First-principles data

monoclinic La4PTe2O (P2/m, #10) | MACE-MPA-0 (machine-learned potential) | average volume per atom 27.6 Å3/atom
orthorhombic CoFeF4 (Pnc2, #30) | r²SCAN+U | Vzz at the Co nucleus 8.89 ×10²¹ V/m² | EFG asymmetry parameter η at the Co site 0.61 | magnitude of CQ(Co) 90.2 MHz | highest nuclear quadrupole resonance frequency of cobalt 18.6 MHz | Vzz at the Fe nucleus 20.1 ×10²¹ V/m² | EFG asymmetry parameter η at the Fe site 0.10
ThCu5Sn (Pnma) | r2SCAN | ⟨q_Bader⟩(Th) 1.70 e | ⟨q_Bader⟩(Cu) -0.29 e | ⟨q_Bader⟩(Sn) -0.24 e
trigonal ScTiSbO6 (P-31c, #163), F incorporated on the O sublattice, in the growth limit that most favours this defect | r²SCAN with HSE06 band edges | defect formation enthalpy with the Fermi energy at midgap -0.13 eV
ZrO2 (P21/c), S migration by the interstitial mechanism, monoclinic, charge +2 | r2SCAN | migration barrier in the (1 0 0) plane 2.39 eV | migration barrier ΔEm in all three dimensions (upper limit) 3.03 eV
orthorhombic Cs2AgCdCl5 (Cmc2_1, #36) | r²SCAN + SOC | valence-band spin splitting 84 meV | k-linear spin-splitting coefficient of the valence band 0.49 eV Å | magnitude of the conduction-band spin splitting 0.00 meV
ZnPS3 on SnSe2 | HSE06 with r²SCAN's spin-orbit shift | calculated band gap of the bottom layer 1.45 eV | calculated band gap of the top layer 3.43 eV
Ac3WO6Cl3 (P63/m) | r2SCAN | Ac 6d PDOS per atom integrated over occupied states 1.1 | mean energy of the filled actinium 6d states measured from the valence band edge -2.45 eV | Ac 5f PDOS per atom integrated over occupied states 0.4 | mean energy of the filled actinium 5f states measured from the valence band edge -1.86 eV | W 5d PDOS per atom integrated over occupied states 3.0 | mean energy of the filled tungsten 5d states measured from the valence band edge -4.03 eV
monoclinic RhSnTe (P2_1/c, #14) | r2SCAN (remark: doubtful: the gap is so narrow that the bands may be inverted) | average electron effective mass 0.34 mₑ
a-Ge34Te37Se29 | r²SCAN+rVV10 (remark: a learned potential made the glass) | Born effective charge averaged over Ge atoms 2.27 e | Born effective charge averaged over Se atoms -1.65 e | Born effective charge averaged over Te atoms -0.75 e
orthorhombic Co2P(210) | RPBE (remark: on (210), next to Co and P) | activation barrier Ea for dissociating gaseous N2 on the surface, calculated with the RPBE functional 2.29 eV | RPBE activation energy for N2* dissociation 2.54 eV | ETS for N2 dissociation in RPBE 2.29 eV | RPBE energy of N2 fragments coadsorbed on neighboring sites 0.70 eV
MgY2Pd3 (P4/mmm) | MACE-MPA-0 (machine-learned potential) | bulk modulus 85 GPa
amorphous 88.3SnO2-11.7In2O3 (mol%) | r2SCAN (remark: a learned potential made the glass) | zero-frequency dielectric constant 15.498
Na2Ta4O11 (R-3c), W on Ta's site, site 6b at 0 0 0 | r²SCAN with HSE06 band edges | no. of unpaired electrons for defect charge +1 0.00 | no. of unpaired electrons for defect charge 0 1 | no. of unpaired electrons for defect charge -1 2 | no. of unpaired electrons for defect charge -2 3
monoclinic Ba6Ag2As (P2_1/c, #14) | r2SCAN | average Bader volume of Ba 45.6 Å³ | average Bader volume of Ag 59.4 Å³ | average Bader volume of As 46.5 Å³
monoclinic POFCl2 (P2_1/c, #14) | r²SCAN+D3(BJ) | a-axis length 9.315 Å | length of lattice vector b 5.540 Å | lattice constant c 9.055 Å | mass density 2.155 g/cm³ | average nearest-neighbour interatomic distance 1.682 Å | angle between the a and c axes of the conventional cell 115.5 degrees
tetragonal SnSi2Ge3 (I-4m2, #119), ε = +2% along [001], all other strain components zero | GFN1-xTB (tight binding) | E_strain 3.039 meV per atom | uniaxial stress (tension positive) 1.959 GPa
monoclinic Zr2CoIrSb2 (Pm, #6) | r2SCAN | m*h,b 0.68 mₑ | mh* (∥ a) 0.76 mₑ | effective mass of holes along c* 8.3 mₑ
AgZn5 (P-62m) | LDA | calculated bandgap 0.00 eV
orthorhombic Cs2Ni3S4 (Fmmm, #69), calculated at 600 K | r2SCAN | grain-interior phonon thermal conductivity parallel to a at 100 nm grain size 1.9 W/(m K) | κL along b in a single 100 nm grain 1.7 W/(m K) | lattice thermal conductivity along the c axis within a single 100 nm grain 0.21 W/(m K)
Ag2GaAlO4 (I-4) | vdW-DF | average electron effective mass 0.25 mₑ
tetragonal MnTaWO6 (P4_2nm, #102) | r²SCAN+U | Vzz at the Mn nucleus -4.34 ×10²¹ V/m² | EFG asymmetry parameter η at the Mn site 0.54 | magnitude of CQ(Mn) 34.6 MHz | highest nuclear quadrupole resonance frequency of manganese 9.88 MHz | Vzz at the Ta nucleus -22.9 ×10²¹ V/m² | EFG asymmetry parameter η at the Ta site 0.95
monoclinic Li3MnSbO6 (C2, #5) | r²SCAN+U | mass density 4.51 g/cm³ | formation energy with respect to competing phases 40 meV per atom
BaZnGe (P63/mmc) | r2SCAN | a-axis length 4.424 Å | lattice constant c 9.773 Å | mass density 5.520 g/cm³ | average nearest-neighbour interatomic distance 2.881 Å | shortest interatomic contact 2.554 Å; vs expt.: a = 4.47, c = 9.62 Å (XRD)